We ran DFT-r2SCAN on TaNbMoP3 (R3) and found that its heat of formation is -0.9 eV/atom.

When TlAgHg$_2$F$_8$ (Pmmm) is calculated with DFT-r2SCAN, the theoretical band gap is 0.0 eV.

We ran DFT-r2SCAN on FrVN2 (Fd-3m) and found that its electron DOS mass m$_{de}$ is 0.70 m0, its effective conduction band density of states (300 K) is 1.5e+19 cm^-3, its energy distance from the lowest conduction band to the next is 0.00 eV, its effective mass (holes) is 0.33 m0, its valence band DOS mass is 2.9 m0 and its effective density of states at the valence band edge at room temperature is 1.2e+20 cm^-3.

We ran r2SCAN-L on Ca$_2$CdTeO$_6$ (R3) and found that its volume per atom is 13 Å3/atom.

We ran r2SCAN with HSE06 band edges on a Lu self-interstitial (Lu$_{\mathrm{i}}$) in Lu$_6$WO$_{12}$ (R-3) and found that its zero-phonon line energy E$_{ZPL}$ for capture of a hole by the defect with charge +2 is 2.86 eV, its E$_{rel}$ (h⁺ capture at q = +2) is 0.99 eV, its peak emission energy E$_{em}$ for hole capture at charge +2 (if radiative) is 1.87 eV and its emission bandwidth at room temperature for hole capture by a center of charge +2 is 0.65 eV.

We ran DFT-r2SCAN on La$_4$IrAu$_2$ (C2/m) (remark: metallic, and in good metals electrons carry most of the heat) and found that its Pugh's ratio B/G is 3.20, its v$_l$ is 2.73 km/s, its shear-wave speed c$_s$ is 1.28 km/s, its mean sound velocity v$_m$ is 1.44 km/s, its Debye temperature θ$_D$ is 137 K and its minimum lattice thermal conductivity is 0.30 W m⁻¹ K⁻¹.

We ran DFT-r2SCAN on CaGa$_2$S$_4$ (calcium gallium sulfide) (Cccm) and found that its density ρ is 3.29 g/cc, its ΔE vs. competing phases is 19 meV/atom and its cohesive energy E$_c$ is 4.08 eV/atom.

We ran r2SCAN+rVV10 on YBiCo2Se5 (P21/m) and found that its heat of formation is -0.8 eV/atom.

We ran DFT-r2SCAN on AgAuBi (F-43m) and found that its minimum silver–gold bond distance d$_{min}$ is 2.87 Å and its minimum gold–bismuth bond distance d$_{min}$ is 2.87 Å.

We ran DFT-r2SCAN on tetragonal double perovskite WCdSr$_2$O$_6$ (I4/m) and found that its VB1–VB2 splitting is 0.09 eV.

As measured, CrCl3 (P3212) has a volume of 22.60 Å³/atom (diffraction). When monoclinic chromium trichloride is calculated with DFT-PBE, the volume per atom is 27 Å3/atom.

We ran DFT-r2SCAN on Ag3GeF9 (C2/c) and found that its linear pressure coefficient of E$_g$ is 13.9 meV/GPa, its theoretical V(dE_g/dV) is -0.45 eV, its theoretical direct-gap volume deformation potential a$_V$ is -0.38 eV, its d ln M/d ln V is -0.19 and its B is 32.4 GPa.